Simulation summary

Q: What does CHGNet 0.3.0+D3(BJ) (machine-learned potential) give for PbZrO3 (Amm2) (-1.5% uniaxial strain along [001])?
A: The cell volume per atom is 14.9 Å³ per atom.
Experimentally, unstrained PbZrO3 (Amm2) has a volume of 14.36 Å³/atom (diffraction).